Computed values

| crystal | space group | case | functional | result | experimental value |
|---|---|---|---|---|---|
| YTaO4 | I-4m2 | - | HSE | average volume per atom 15 Å^3/atom | YTaO4 (P2/c): volume 12.25 Å³/atom (diffraction) |
| Y2SiS | No. 141 | - | r²SCAN | phonon mean free path at 50% cumulative lattice thermal conductivity at room temperature (BTE, r2SCAN) 54.6 nm; 4ph scattering rate Γ_4ph normalised by the total rate for heat-carrying modes at room temperature (BTE with r2SCAN force constants) 5.5 % | - |
| RaAgSF | P4/nmm | +3% uniaxial strain along [001], other dimensions held | HSE | average nearest-neighbor distance ⟨dNN⟩ 2.724 Å; shortest bond length from F to its first coordination sphere 2.736 Å; first-shell F bond distance (max.) 3.069 Å | - |
| Li2UGeTe4 | P2/m | - | r²SCAN+rVV10 | magnitude of the spin contribution to the uranium magnetic moment in the presence of SOC 2.02 Bohr magnetons | - |
| Y2Co17 | R-3m | - | r²SCAN | principal EFG component Vzz at the Y site 3.87 ×10²¹ V/m²; EFG asymmetry parameter η at the Y site 0.00 | - |
| Cd4Te2SeS | I-42m | - | r²SCAN and r²SCAN+rVV10 | εs 10 | - |
| Y2Mo4O15 | No. 14 | point defect Co_{Mo}, 4e site (0.12, 0.1, 0.16) | r²SCAN with HSE06 band edges | (2+/1+) level relative to the valence band maximum 1.20 eV; (2+/1+) level's depth below the conduction band minimum 3.60 eV; (1+/0) level relative to the valence band maximum 1.68 eV; (1+/0) level's depth below the conduction band minimum 3.12 eV; (0/1−) level relative to the valence band maximum 2.10 eV; (0/1−) level's depth below the conduction band minimum 2.70 eV | - |
| C7H14INaO6 | C2221 | - | r²SCAN+rVV10 | elastic stiffness constant C44 5.4 GPa; elastic stiffness constant C55 8.1 GPa; elastic stiffness constant C66 3.9 GPa | - |
| AgMn(SeO4)2 | C2/m | - | r²SCAN | mean Bader basin volume V_Bader of Ag 19.0 Å³; mean Bader basin volume V_Bader of Mn 7.8 Å³; mean Bader basin volume V_Bader of Se 8.4 Å³; mean Bader basin volume V_Bader of O 14.6 Å³ | - |
| HfRe2S3Se2Te | No. 8 | - | rev-vdW-DF2 | average volume per atom 20 Å^3/atom | - |
| CuZn2GaS4 | No. 82 | - | r²SCAN | formation energy per atom -0.8 eV/atom | - |
| TiPdPt4 | Cmmm | - | r²SCAN | shear modulus 89.5 GPa; modulus of elasticity in tension 239 GPa; Poisson's ratio σ 0.34; ρ 17.2 g/cm3; modulus of hydrostatic compression 244 GPa; universal anisotropy 0.51 | - |